Sc$_{3}$Cu$_{3}$GeSi$_{2}$ (P$\bar{6}$2m)
functional: r²SCAN
plasma energy: 2.2 eV
root mean square Fermi speed: 0.42 ×10⁶ m/s
coupling weighted logarithmic mean phonon energy: 22 meV
coupling weighted root mean square phonon energy: 27 meV
lambda times mean square phonon energy: 88 meV²
phonon energy below which half of lambda lies: 24 meV

Heusler ScPd$_{2}$Sn
functional: PBEsol + SOC
plasma energy: 4.3 eV
root mean square Fermi speed: 0.53 ×10⁶ m/s
states of both spins at Fermi level: 0.44 per eV per atom
electron phonon coupling lambda: 0.75
transport electron phonon coupling: 0.95
phonon energy below which half of the transport coupling lies: 6.6 meV
experimental value: electron–phonon coupling constant = 0.52 (polycrystal, by McMillan's formula, inverted McMillan formula from Tc and the Debye temperature)

NiIr$_{8}$ (I4/mmm)
functional: r²SCAN
plasma energy (a): 6.1 eV
plasma energy (c): 6.4 eV

V$_{2}$CAs MAX phase
functional: r²SCAN
plasma energy (a): 3.7 eV
plasma energy (c): 4.8 eV